First-principles data

Task: estimate the HSE06 result for BaPtSi in P21/c.
Answer: calculated E_gap 0.0 eV

Task: estimate the HSE06 result for BaCa6O(PO4)4 in R-3m, rhombohedral.
Answer: calculated E_gap 6.1 eV

Task: estimate the r2SCAN result for NiRuRh2 in P4/mmm.
Answer: calculated E_gap 0.0 eV

Q: What does LDA give for Mg5ZnS4TeSe in Pm, monoclinic?
A: The calculated E_gap is 1.3 eV.

In the lab, Zr3N4 (I-43d) shows a band gap of 1.6 eV (cubic Th3P4 type, direct; spectroscopy combined with theory, soft X-ray spectroscopy).
Task: estimate the G0W0@PBE result for Th3P4-type Zr3N4 (on the r2SCAN structure).
Answer: calculated E_gap 1.5 eV

Task: estimate the HSE06 result for InTaF6 in P1, triclinic.
Answer: calculated E_gap 4.8 eV

Q: What does evGW0@r²SCAN give for Ag2CdSnSTe3 in Cm, monoclinic (Cm order with 50% unlike pairs)?
A: The calculated E_gap is 0.5 eV.

Q: What does HSE06 give for Zn2SnSiSbAs3 in P1, triclinic?
A: The calculated E_gap is 1.0 eV.

Task: estimate the HSE06 result for Mg6ZnFe17O31N in P1, triclinic.
Answer: calculated E_gap 2.2 eV

Q: What does HLE17 give for WNiCuAl in F-43m?
A: The calculated E_gap is 0.0 eV.

Task: estimate the r2SCAN result for CuV2Se4 in Fd-3m, cubic.
Answer: calculated E_gap 0.0 eV

In the lab, bulk HfN (Fm-3m) shows a band gap of 0 eV (a metal, no gap).
Q: What does MS-B86bl give for the (10-10) surface of HfN in P63/mmc, hexagonal (5.4 Å film)?
A: The calculated E_gap is 0.0 eV.

Q: What does DD-r²SCANH with spin-orbit coupling give for TaAsO5 in C2, monoclinic?
A: The calculated E_gap is 6.4 eV.

Q: What does LDA give for ordered Sn0.25Si0.75 in Cm, monoclinic?
A: The calculated E_gap is 0.3 eV.

Task: estimate the DD-RSH-CAM with spin-orbit coupling result for Ca4ZnO5 in R-3m, rhombohedral.
Answer: calculated E_gap 6.3 eV

Q: What does M06-SX give for KS in Immm, orthorhombic?
A: The calculated E_gap is 2.7 eV.

Task: estimate the HSE06 result for ZnInAlSe4 in I-4, tetragonal.
Answer: calculated E_gap 2.4 eV

Task: estimate the GW (G0W0@HSE06) result for Cs2KYBr6 in Fm-3m, cubic (+3.6% biaxial strain in the (001) plane).
Answer: calculated E_gap 6.9 eV

Experiment gives TiOBr (Pmmn) a band gap of 2.0 eV (single crystal, transmittance edge).
Q: What does r²SCAN0 give for TiOBr in Pmmn, orthorhombic (on the r2SCAN+U+rVV10 structure)?
A: The calculated E_gap is 3.5 eV.

Q: What does DD-RSH-CAM give for Rb2SeBr4 in I4/mmm (+1% biaxial strain in the (110) plane)?
A: The calculated E_gap is 4.4 eV.

Measurements on unstrained SiC (8H, P63mc) find a band gap of 2.86 eV (indirect, exciton gap).
Task: estimate the HSE12s result for 8H-SiC in P63mc, hexagonal (+1% biaxial strain in the (0001) plane, other dimensions held).
Answer: calculated E_gap 2.6 eV

Task: estimate the r2SCAN result for Li2EuHfF8 in I-4, tetragonal.
Answer: calculated E_gap 0.9 eV

Measurements on Cd0.5Zn0.5S0.5Se0.5 (wurtzite, P63mc) find a band gap of 2.43 eV (film, 300 K, optical transmission).
Q: What does PBEsol+U give for CdZnSSe in P63mc, hexagonal (+1% biaxial strain in the (10-10) plane)?
A: The calculated E_gap is 1.0 eV.

Experiment gives Cs2O (R-3m) a band gap of 2.0 eV (n-type).
Q: What does PBEsol give for Cs2O in Fm-3m, cubic (on the lattice of Rb2O)?
A: The calculated E_gap is 1.9 eV.

Q: What does BLYP give for ZnPo in P63mc, hexagonal?
A: The calculated E_gap is 0.0 eV.

Task: estimate the HSE06 result for Tl2UO2(TeO3)2 in P21/c.
Answer: calculated E_gap 3.3 eV

Q: What does r2SCAN give for PbMgCdO4 in Imma, orthorhombic?
A: The calculated E_gap is 1.2 eV.

Task: estimate the r²SCAN+rVV10 result for AgSe2Br6 in P-1.
Answer: calculated E_gap 0.1 eV

Q: What does HSE06 give for CuNbF6 in R-3, rhombohedral?
A: The calculated E_gap is 1.9 eV.

Task: estimate the HSE06 result for Bi2Ga2Al2O9 in Pbam.
Answer: calculated E_gap 4.0 eV

Task: estimate the r2SCAN result for NbCo2Ni in R-3m, rhombohedral.
Answer: calculated E_gap 0.0 eV

Task: estimate the HSE06 result for C10H2Cl4F3NO2 in P-1, triclinic.
Answer: calculated E_gap 3.6 eV